Formula; Symmetry; System; Theory; Remark; Result; expt.
CoSi₄O₁₀; #130; -; rVV10+U+SOC; -; "largest local spin magnetic moment μ_spin 2.343 μ_B; maximum absolute m_orb over all atomic sites 0.026 μ_B"; -
tetradymite-type Bi₂Te₂Se; #166; Re atom occupying a Bi lattice site (Re_Bi), 1 in 14; HSE06; doubtful: the run may have ended in a false, metastable or unconverged electronic or spin state; largest local spin magnetic moment μ_spin 2.025 μ_B; -
ZnCdMnNbO₆; #1; spins ferromagnetic; PBEsol; -; largest local spin magnetic moment μ_spin 3.222 μ_B; -
wolframite-type NiWO₄; -; -; r²SCAN+rVV10; not the ground state; largest local spin magnetic moment μ_spin 1.671 μ_B; ordered moment = 2.25 μB (for Ni, by neutron diffraction, on a single crystal)
NpO₂F₂; #166; +3% uniaxial strain along [11-20]; HSE06+D3(BJ); -; "largest local spin magnetic moment μ_spin 0.764 μ_B; total energy per atom referenced to zero strain 5.485 meV per atom; uniaxial stress (tension positive) 3.878 GPa"; -
Cs₂MnI₆; #225; -; HSE06; -; largest local spin magnetic moment μ_spin 4.044 μ_B; -
BaTl2S2; R-3m; Zn substituting for Tl, 1 in 14; r²SCAN+rVV10; doubtful: differences from other cells or methods may come from unequal k-meshes, smearings or other settings; largest local spin magnetic moment μ_spin 0.101 μ_B; -
Ba₃CaFe₂O₉; #164; -; PBEsol; -; largest local spin magnetic moment μ_spin 2.127 μ_B; -
LiLa₂ReO₆; #14; (010) facet, 11.3 Å film; PBEsol; doubtful: differences from other cells or methods may come from unequal k-meshes, smearings or other settings; largest local spin magnetic moment μ_spin 1.171 μ_B; -
La3MnAlS7; P63; spins ferromagnetic; HSE06; -; largest local spin magnetic moment μ_spin 4.444 μ_B; -
Sc₂MnS₄; #141; -; r²SCAN-L; not the ground state; largest local spin magnetic moment μ_spin 4.256 μ_B; Sc2MnS4 (cubic spinel, Fd-3m): ordered moment = 5.27 μB (single crystal, for Mn, 1.38 K, single-crystal neutron diffraction refinement)
Mg2Mn2S3Se; Cm; +2% uniaxial strain along [001]; TASK; -; largest local spin magnetic moment μ_spin 4.511 μ_B; -
beta-O; -; +2% biaxial strain in the (0001) plane; HSEsol; -; largest local spin magnetic moment μ_spin 0.830 μ_B; -
Nd₃SiN; #221; -; PBEsol; -; "largest local spin magnetic moment μ_spin 3.166 μ_B; Voigt-Reuss-Hill Poisson ratio ν_VRH 0.252; polycrystalline longitudinal sound velocity 4.274 km s⁻¹; v_t (polycrystal) 2.462 km s⁻¹; θ_D^el 292.4 K"; -
α-Co; #194; spins 90° spiral; PBEsol; -; largest local spin magnetic moment μ_spin 1.288 μ_B; Co (P63/mmc): ordered moment = 1.72 μB (for Co, 0 K, neutron diffraction)
Mn₄Fe₂PtNi₃; #99; -; HISS; -; largest local spin magnetic moment μ_spin 3.947 μ_B; -